crystal & symmetry & case & functional & bulk modulus [GPa] & lab value \\
\hline
HfOTi$_{2}$ & Cmmm & - & r2SCAN & 161 & - \\
lead bromide fluoride (PbBrF) & P4/nmm & - & r²SCAN+D4, Reuss's bound, as under hydrostatic pressure & 41 & - \\
cubic Hf3N4 & I-43d & - & r²SCAN+D3 & 232 & bulk modulus 227 GPa (cubic (c-Hf3N4)) \\
AlGa$_{3}$InP$_{5}$ & Imm2 & - & PBEsol & 81 & - \\
CaGa$_{2}$Mg$_{6}$ & P4/mmm & - & r2SCAN & 43 & - \\
anti-Ruddlesden–Popper As$_{2}$Ca$_{4}$O & I4/mmm & - & r2SCAN & 62 & - \\
Pd$_{2}$Sn & Cmc2$_{1}$ & - & PBEsol & 152 & - \\
BaLaPd$_{2}$Sb$_{2}$ & P$\bar{3}$m1 & - & PET-MAD-S 1.6 (machine-learned potential) & 64 & - \\
AlNi$_{4}$SbZr$_{2}$ & P$\bar{3}$m1 & - & r2SCAN & 160 & - \\
Hg$_{2}$SSe & P$\bar{4}$m2 & 2 + 2 superlattice & PBEsol & 55 & - \\
CaLuSe$_{2}$ & R$\bar{3}$m & - & SevenNet-l3i5 (machine-learned potential) & 60 & - \\
MgRb$_{2}$SnTe$_{4}$ & I$\bar{4}$2m & - & r²SCAN+rVV10 & 20 & - \\
AlGa3N4 & P-43m & - & r2SCAN & 198 & - \\
Sc2Zn5Al & Amm2 & - & r2SCAN & 86 & - \\
NdPO4 & P21/c & - & PBE & 111 & bulk modulus 127 GPa (polycrystal) \\
Ga$_{4}$LaZn$_{2}$ & Cmmm & - & r2SCAN & 73 & - \\